Computed values

[r2SCAN+U] CrF2 (Pbam): maximum atomic magnetic moment μ_max = 2.91 Bohr magnetons, magnetisation μ0M = 0.00 T, ferromagnetic stabilization energy relative to the lowest competing magnetic order = -118 meV per magnetic atom; vs experiment: CrF2 (distorted rutile, P21/c): ordered moment 4 μB (for Cr)
[r2SCAN+U] RbCuFeF6 (P1): maximum atomic magnetic moment μ_max = 4.03 Bohr magnetons, magnetisation μ0M = 0.00 T, ferromagnetic stabilization energy relative to the lowest competing magnetic order = -51 meV per magnetic atom
[DFT-r2SCAN] GdTa4C5 (C2/m, no. 12): maximum atomic magnetic moment μ_max = 6.84 Bohr magnetons, magnetisation μ0M = 0.00 T, modulus of the electron spin polarization P(EF) = 0.0 %, ferromagnetic stabilization energy relative to the lowest competing magnetic order = -2 meV per magnetic atom
[r2SCAN+U] Mn5O9 (C2/m, no. 12) (remark: the magnetic order is undecided): maximum atomic magnetic moment μ_max = 3.30 Bohr magnetons, magnetisation μ0M = 0.90 T, modulus of the electron spin polarization P(EF) = 100 %, ferromagnetic stabilization energy relative to the lowest competing magnetic order = -5 meV per magnetic atom
[DFT-r2SCAN] Co2PdBe2 (I4/mmm, no. 139) (remark: the magnetic order is undecided): maximum atomic magnetic moment μ_max = 1.73 Bohr magnetons, magnetisation μ0M = 0.70 T, modulus of the electron spin polarization P(EF) = 58 %, ferromagnetic stabilization energy relative to the lowest competing magnetic order = 1 meV per magnetic atom
[DFT-r2SCAN] BaNi2PtO6 (P312, no. 149): maximum atomic magnetic moment μ_max = 1.62 Bohr magnetons, magnetisation μ0M = 0.00 T, ferromagnetic stabilization energy relative to the lowest competing magnetic order = -4 meV per magnetic atom
[DFT-r2SCAN] CrRe3B2 (Cmmm, no. 65): maximum atomic magnetic moment μ_max = 1.85 Bohr magnetons, magnetisation μ0M = 0.00 T, modulus of the electron spin polarization P(EF) = 0.0 %, ferromagnetic stabilization energy relative to the lowest competing magnetic order = -118.6 meV per magnetic atom
[r2SCAN+U] CuNiV2O6 (P1, no. 1): maximum atomic magnetic moment μ_max = 1.65 Bohr magnetons, magnetisation μ0M = 0.12 T, ferromagnetic stabilization energy relative to the lowest competing magnetic order = -17 meV per magnetic atom
[r2SCAN+rVV10] CsCrSbAs (I4/mmm, no. 139) (remark: the magnetic order is undecided): maximum atomic magnetic moment μ_max = 3.35 Bohr magnetons, magnetisation μ0M = 0.32 T, modulus of the electron spin polarization P(EF) = 52 %, ferromagnetic stabilization energy relative to the lowest competing magnetic order = 0.0 meV per magnetic atom
[DFT-r2SCAN] MgCo4P (R3m, no. 160): maximum atomic magnetic moment μ_max = 1.90 Bohr magnetons, magnetisation μ0M = 0.92 T, modulus of the electron spin polarization P(EF) = 43 %, ferromagnetic stabilization energy relative to the lowest competing magnetic order = 68 meV per magnetic atom
[DFT-r2SCAN] Cr2IrB2 (Cmmm, no. 65): maximum atomic magnetic moment μ_max = 2.02 Bohr magnetons, magnetisation μ0M = 0.00 T, modulus of the electron spin polarization P(EF) = 0.0 %, ferromagnetic stabilization energy relative to the lowest competing magnetic order = -64 meV per magnetic atom
[r2SCAN+rVV10] NpO2F2 (neptunyl fluoride) (R-3m, no. 166): maximum atomic magnetic moment μ_max = 0.75 Bohr magnetons, magnetisation μ0M = 0.00 T, ferromagnetic stabilization energy relative to the lowest competing magnetic order = -1 meV per magnetic atom
[DFT-r2SCAN] ScTi3Fe8 (P3m1, no. 156): maximum atomic magnetic moment μ_max = 2.59 Bohr magnetons, magnetisation μ0M = 0.99 T, modulus of the electron spin polarization P(EF) = 14 %
[r2SCAN+rVV10] VCl2 (vanadium(II) chloride) (Fd-3m, no. 227): maximum atomic magnetic moment μ_max = 2.42 Bohr magnetons, magnetisation μ0M = 0.00 T, ferromagnetic stabilization energy relative to the lowest competing magnetic order = -59 meV per magnetic atom
[r2SCAN+rVV10] VO(OH) (Cmc21): maximum atomic magnetic moment μ_max = 1.46 Bohr magnetons, magnetisation μ0M = 0.00 T, ferromagnetic stabilization energy relative to the lowest competing magnetic order = -16 meV per magnetic atom
[r2SCAN+U] Cs2Co2O5 (I213, no. 199): maximum atomic magnetic moment μ_max = 2.75 Bohr magnetons, magnetisation μ0M = 0.00 T, ferromagnetic stabilization energy relative to the lowest competing magnetic order = -431 meV per magnetic atom
[r2SCAN+U] LiFeCrF6 (P42nm) (remark: the magnetic order is undecided): maximum atomic magnetic moment μ_max = 3.47 Bohr magnetons, magnetisation μ0M = 0.12 T, ferromagnetic stabilization energy relative to the lowest competing magnetic order = -10 meV per magnetic atom
[DFT-r2SCAN] TlAgCu2F6 (P4/nbm, no. 125): maximum atomic magnetic moment μ_max = 0.73 Bohr magnetons, magnetisation μ0M = 0.00 T, ferromagnetic stabilization energy relative to the lowest competing magnetic order = -55 meV per magnetic atom
[r2SCAN+U] MnO (Amm2): maximum atomic magnetic moment μ_max = 4.19 Bohr magnetons, magnetisation μ0M = 0.00 T, ferromagnetic stabilization energy relative to the lowest competing magnetic order = -141.3 meV per magnetic atom; vs experiment: MnO (rocksalt with rhombohedral distortion below the Neel temperature, Fm-3m): ordered moment 4.892 μB (for Mn)
[DFT-r2SCAN] Hf3Ni2Os3B2 (P2/m, no. 10): maximum atomic magnetic moment μ_max = 0.21 Bohr magnetons, magnetisation μ0M = 0.00 T, modulus of the electron spin polarization P(EF) = 0.0 %, ferromagnetic stabilization energy relative to the lowest competing magnetic order = -1 meV per magnetic atom
[r2SCAN+U] Ba2VWO6 (P1, no. 1) (remark: the magnetic order is undecided): maximum atomic magnetic moment μ_max = 2.03 Bohr magnetons, magnetisation μ0M = 0.00 T
[DFT-r2SCAN] ScZr2Ge2 (P4/mbm): maximum atomic magnetic moment μ_max = 0.19 Bohr magnetons, magnetisation μ0M = 0.10 T, modulus of the electron spin polarization P(EF) = 24 %, ferromagnetic stabilization energy relative to the lowest competing magnetic order = 8 meV per magnetic atom
[DFT-r2SCAN] GdW3(CN)N4 (Cm): maximum atomic magnetic moment μ_max = 6.87 Bohr magnetons, magnetisation μ0M = 0.60 T, modulus of the electron spin polarization P(EF) = 27 %, ferromagnetic stabilization energy relative to the lowest competing magnetic order = 1 meV per magnetic atom
[r2SCAN+rVV10] NaTaF4 (P21/c): maximum atomic magnetic moment μ_max = 0.73 Bohr magnetons, magnetisation μ0M = 0.00 T, ferromagnetic stabilization energy relative to the lowest competing magnetic order = -28 meV per magnetic atom